First-principles data

crystal  space group  case  lab value  functional  result
Ca6Se5S  C2/m  (010) surface, ending in Ca2Se2 over Ca2SeS, from the bulk band edges  -  DFT-HSE06  E_vac − E_VBM 5.5 eV
AlLiTl2H6  Fm-3m, cubic  -  -  DFT (LDA)  minimum optical phonon frequency ω_min at the Γ point (imaginary modes negative) 50.03 cm^-1; absorption edge at α = 10 μm⁻¹ 2.718 eV; optical reflectance for 589 nm light 31.09 %; refractive index at 589 nm 3.515; k at 589 nm 0.134; refractive index at 193 nm 0.961
ZrHf3Sc4N8  R-3m, rhombohedral  -  -  DFT-r2SCAN  mean Bader atomic volume of scandium 8.9 Å3; mean Bader atomic volume of hafnium 10.8 Å3; mean Bader atomic volume of zirconium 11.1 Å3; mean Bader atomic volume of nitrogen 13.1 Å3
cubic Laves phase LaAl2  Fd-3m  -  bulk modulus 69 GPa  optB86b-vdW  incompressibility 70 GPa
ZrGa  Cmcm  -  -  DFT-r2SCAN  product of resistivity and electron mean free path along the least favourable axis 32.0 ×10⁻¹⁶ Ω m²
PtSc2Ge2  P4/mbm, tetragonal  -  -  DFT-r2SCAN  Drude plasma energy ħΩ_p 2.14 eV; √⟨v_F²⟩ 2.81 ×10⁵ m/s; ρ0 × λ 32.6 ×10⁻¹⁶ Ω m²; ωp,min 1.81 eV; largest principal plasma frequency 2.68 eV; ρλ product along the best axis 21.2 ×10⁻¹⁶ Ω m²
GaMgGe  R-3m, rhombohedral  -  -  DFT-r2SCAN  magnitude of the Ga quadrupole coupling constant 10.3 MHz; max. NQR freq. (Ga) 5.13 MHz; EFG tensor eigenvalue Vzz for Ge -8.02 ×10²¹ V/m²; ηQ(Ge) 0.00; magnitude of the Ge quadrupole coupling constant 38.0 MHz; max. NQR freq. (Ge) 6.33 MHz
CdCaPH  P63mc, hexagonal  -  -  MACE-MPA-0 (machine-learned potential)  second-order elastic constant C44 35.50 GPa; Voigt-Reuss-Hill Poisson ratio ν_VRH 0.244; longitudinal acoustic velocity (polycrystalline average) 4.838 km/s; polycrystalline shear wave velocity 2.815 km/s; elastic-constant Debye temperature TD 346.9 K
GaAgSO  Pc, monoclinic  P1 configuration, 50% heteroatomic pairs  -  DFT-HSE06  calculated band gap 1.6 eV
AgAlSiO4  I-4  -  -  DFT-r2SCAN  rms vibrational amplitude of silver along a single axis at T = 298 K 0.123 angstrom; rms vibrational amplitude of aluminum along a single axis at T = 298 K 0.078 angstrom; rms vibrational amplitude of silicon along a single axis at T = 298 K 0.078 angstrom; rms vibrational amplitude of oxygen along a single axis at T = 298 K 0.099 angstrom
CuLiF3  Cc, monoclinic  -  -  DFT-r2SCAN  VB1–VB2 splitting in the spin channel of the VBM 0.04 eV
wurtzite cadmium sulfide  P63mc, hexagonal  F substitutional on S  -  r2SCAN+rVV10 with HSE06 band edges  transition level (+/-) above Ev 2.03 eV; transition level (+/-) below Ec 0.20 eV
NbMoRuCo3  R3m  -  -  MGGAC  magnetic moment 1.0 μB/atom
Sc6PtP2Se3  C2/m  -  -  DFT-r2SCAN  calculated Eg^SOC 0.00 eV
film of BeF2 (10-11) (P3121) on BeO (11-20) (P63mc)  -  -  -  r2SCAN+rVV10 with HSE06 band edges  hole barrier from BeF2 into BeO -3.05 eV; electron barrier from BeO into BeF2 -1.58 eV
Cu9SbAs2S12  I-42m, tetragonal  -  -  DFT-r2SCAN  incompressibility 80 GPa
Al3CoIr2Ti3  P-62m, hexagonal  -  -  DFT (LDA)  heat of formation -0.8 eV atom⁻¹
TaLi2O3  C2/m, monoclinic  -  -  DFT-r2SCAN  lithium phonon band centre 323 cm^-1; tantalum phonon band centre 183 cm^-1; oxygen phonon band centre 439 cm^-1
La2RhTe  R-3m  -  -  v2-sregTM  calculated band gap 0.0 eV
CaOBr  C2/m, monoclinic  two-dimensional crystal, 2 layers thick  -  DFT (LDA)  CBM effective mass 0.93 mₑ
InFeCe3S7  P63, hexagonal  -  -  DFT-r2SCAN  mh* (∥ c) 45 mₑ
Ag2Cr2GeS6  C2/m  -  -  DFT-r2SCAN  elastic constant C11 129 GPa; elastic constant C12 31.7 GPa; elastic constant C13 34.9 GPa; elastic constant C22 106 GPa; elastic constant C23 11.5 GPa; elastic constant C33 158 GPa
CuScHfSe4  Imma  Mn on Hf's site  -  r2SCAN with HSE06 band edges  zero-phonon transition energy for hole capture by the q = -1 defect 0.32 eV; Franck–Condon relaxation energy on hole trapping by the -1 charge state 0.13 eV
Fe6GeSi  P4/mmm  -  -  DFT-r2SCAN  lightness (L*) 82; CIE 1976 a* coordinate -2; CIELAB chroma 9
Au5Eu  P6/mmm, hexagonal  -  -  DFT-r2SCAN  d(log moment)/d(log volume) 0.01; B 108 GPa
AlAs0.75P0.25/In0.0625Al0.3125Ga0.625As on GaAs(001)  -  -  -  HSE06 + SOC  electron barrier from AlAs0.75P0.25 into In0.0625Al0.3125Ga0.625As 0.219 eV; hole barrier from AlAs0.75P0.25 into In0.0625Al0.3125Ga0.625As -0.515 eV; calculated band gap of AlAs0.75P0.25 1.941 eV; calculated band gap of In0.0625Al0.3125Ga0.625As 1.645 eV
GdB4  P4/mbm  -  -  DFT-r2SCAN  heat of formation -0.6 eV atom⁻¹
RbMnO2  P-1  -  -  r2SCAN+U  formation energy relative to the convex hull 0.0 meV per atom; crystal density 4.16 g/cm3
BeZn3S4  I-42m, tetragonal  Zn-on-S antisite defect  -  r2SCAN with HSE06 band edges  zero-phonon transition energy for hole capture by the q = 0 defect 2.15 eV; Franck–Condon relaxation energy on hole trapping by the 0 charge state 0.80 eV; ⟨ħω⟩ (h⁺ capture, initial q = 0) 27 meV; ΔEb (classical, nonradiative hole capture, q = 0) 0.57 eV; free-to-bound emission peak (radiative hole capture, initial q = 0) 1.35 eV; emission linewidth at 300 K for hole capture by the 0 charge state 0.50 eV
Sn5IrCa  P4/mmm, tetragonal  -  -  DFT-r2SCAN  lightness (L*) 82; CIE 1976 a* coordinate 1; CIE 1976 b* coordinate -2; CIELAB chroma 2
PdAg2Ba  Cmcm, orthorhombic  -  -  DFT-r2SCAN  crystal density 7.651 g/cm3; ⟨dNN⟩ 2.831 angstrom; length of lattice vector a 4.524 angstrom; b-axis length 11.04 angstrom; length of lattice vector c 7.986 angstrom; average distance from the Ag site to its 6 nearest neighbors 2.881 angstrom
MgAgSb  F-43m  -  MgAgSb (I-4c2): Young's modulus 55 GPa (polycrystal, nanostructure, indentation)  DFT-r2SCAN  G-modulus 19 GPa; E 51 GPa